DFT results

According to r2SCAN, CdF6Zn2 in C2/m has a shortest Zn–F distance of 1.97 angstrom and a shortest Cd–F distance of 2.21 angstrom.

At the LDA level, Ti2AlC MAX phase in P63/mmc shows a density of states within about 0.4 eV of the Fermi energy of 0.409 states/eV per atom.

At the HSE06 level, L12-ordered AgCu3 shows a B0 of 115 GPa.

At the r2SCAN+rVV10 level, C8H20N2O10 in P2_1/c shows an average atomic basin volume of carbon from Bader analysis of 6.9 Å3, an average atomic basin volume of hydrogen from Bader analysis of 4.2 Å3, an average atomic basin volume of oxygen from Bader analysis of 16.5 Å3 and an average atomic basin volume of nitrogen from Bader analysis of 12.3 Å3.

At the HSE12+SOC level, a neutral tantalum-site vacancy (site 1 of 3) in C7MoTa6 in C2/m (42-atom simulation cell) shows a density of states within about 0.4 eV of the Fermi energy of 0.210 states/eV per atom.

According to r2SCAN, BaRh2Sn2 in Fddd has a DOS at the Fermi level (SOC included) of 0.67 per eV per atom.

At the PBEsol level, Ca3Mg3Zn2 in P-62m shows an atomic volume of 26.1 Å^3/atom.

According to r2SCAN, CoIrLa8Pt2 in P2/m has a 5d orbital population per Ir atom (occupied states) of 7.9, an EF-referenced center of mass of the occupied Ir 5d partial DOS of -2.93 eV, a 5d orbital population per Pt atom (occupied states) of 8.8 and an EF-referenced center of mass of the occupied Pt 5d partial DOS of -3.92 eV.

At the r2SCAN level, BNa2O3Tl in Pmmn shows a CBM effective mass of 0.67 mₑ.

At the r2SCAN level, Ta10Ge6C in P-31m shows an elastic tensor component C11 of 387 GPa, an elastic tensor component C12 of 159 GPa, an elastic tensor component C13 of 123 GPa, an elastic tensor component C33 of 391 GPa, an elastic tensor component C44 of 102 GPa and an elastic tensor component C15 of 10.3 GPa.

According to HSE06 + SOC, the InAsP (P fraction 0.5625)/InP interface on a (110) InP substrate has an electron barrier from InAs0.4375P0.5625 into InP of 0.158 eV, a hole barrier from InAs0.4375P0.5625 into InP of 0.307 eV, a calculated energy gap of InAs0.4375P0.5625 of 0.919 eV and a calculated energy gap of InP of 1.38 eV.

At the r2SCAN level, CaHfN2 in R-3m (calculated at 300 K) shows a lattice thermal conductivity along the a axis of 17 W/mK, a lattice thermal conductivity along the b axis of 17 W/mK and a LTC along the c-axis of 10 W/mK.

At the r2SCAN+rVV10 level, V2O5 in Pnma shows a net magnetization of 0.00 μ_B/atom.

At the r2SCAN+U+rVV10 level, BrFMn in P2_1/m shows a net magnetization of 0.00 μ_B/atom.

At the r2SCAN level, Ag2S6Sc2Ti in P-31m (remark: without LO-TO splitting) shows an ω_max(Γ) of 341 cm-1.

At the r2SCAN+SOC level, the MoTa3W2(100) surface in P2/m (8.4 Å thick layer) shows a calculated band gap Eg of 0.00 eV.

At the r2SCAN level, ScRh4Zn3 in R-3m shows a ħω_p of 5.24 eV, an rms band velocity at the Fermi level of 5.88 ×10⁵ m/s, a figure of merit ρ0λ of 10.9 ×10⁻¹⁶ Ω m², a minimum plasma frequency of 5.13 eV, a largest principal plasma frequency of 5.29 eV and a ρ0λ along the best axis of 10.8 ×10⁻¹⁶ Ω m².

At the r2SCAN level, BiP2S6Tl in P2_1 shows an elastic tensor component C46 of 1.5 GPa.

At the r2SCAN level, Ac3Li2Tl4 in C2/m shows a ΔEf of -0.43 eV atom⁻¹.

According to r2SCAN+rVV10, Ba4OSbSn in Cmcm has a site-projected magnetic moment of Sn of 0.38 Bohr magnetons.

At the r2SCAN with HSE06 band edges level, nitrogen replacing sulfur in ordered ZnTe0.5S0.5 in Cm (Wyckoff 2a (0.18, 0, 0.05), at the chemical potential limit that most favors the defect) shows a defect formation energy ΔHD,q (q = 0, EF = EV) of 2.24 eV and a defect formation energy ΔHD,q (q = -1, EF = EV) of 2.29 eV.

According to r2SCAN, LaSc2Si4 in Immm has an elastic tensor component C44 of 55.3 GPa, an elastic tensor component C55 of 49.5 GPa and an elastic tensor component C66 of 89.6 GPa.

According to r2SCAN with HSE06 band edges, interstitial Zn in ZnP2S6 in C2/c (in the growth that favours it most) (remark: further charges may be stable) has a defect formation enthalpy with the Fermi energy at midgap of 2.11 eV.

According to r2SCAN+rVV10, CdCs2Np3S8 in Cm has an average net Bader charge per Cs atom of 0.84 e, an average net Bader charge per Cd atom of 1.01 e, an average net Bader charge per Np atom of 2.05 e and an average net Bader charge per S atom of -1.11 e.

At the r2SCAN+rVV10 level, Bi4O7 in P-1 shows an atomic volume of 15.4 Å^3/atom. Measurements on Bi4O7 (P-1) find a volume of 15.47 Å³/atom (diffraction).

According to r2SCAN+U, Cs3F8W in I-42m has an EFG Vzz (W) of 20.2 ×10²¹ V/m² and a ηQ(W) of 0.00.

At the r2SCAN level, a neutral gadolinium-site vacancy in orthorhombic GdO3Sc (μ_Gd at the Gd-rich limit) shows a defect formation energy of 12.68 eV.

At the r2SCAN level, O18Pb2SnTi3W3 in P-1 shows an atomic volume of 12.4 Å^3/atom.

At the r2SCAN with HSE06 band edges level, boron at a substitutional site in diamond cubic Si (defect formation energy minimized over growth conditions) shows a defect formation enthalpy with the Fermi energy at midgap of 0.80 eV.

At the HSE06 level, Br4CsFeRb in P-1 shows a calculated Eg (direct) of 3.57 eV.

At the r2SCAN level, brannerite-type O6ThTi2 shows an elastic tensor component C11 of 244 GPa, an elastic tensor component C12 of 106 GPa, an elastic tensor component C13 of 123 GPa, an elastic tensor component C22 of 311 GPa, an elastic tensor component C23 of 106 GPa and an elastic tensor component C33 of 235 GPa.

At the PBEsol level, Cr4NiGaS8 in F-43m shows a cell parameter a of 9.724 angstrom.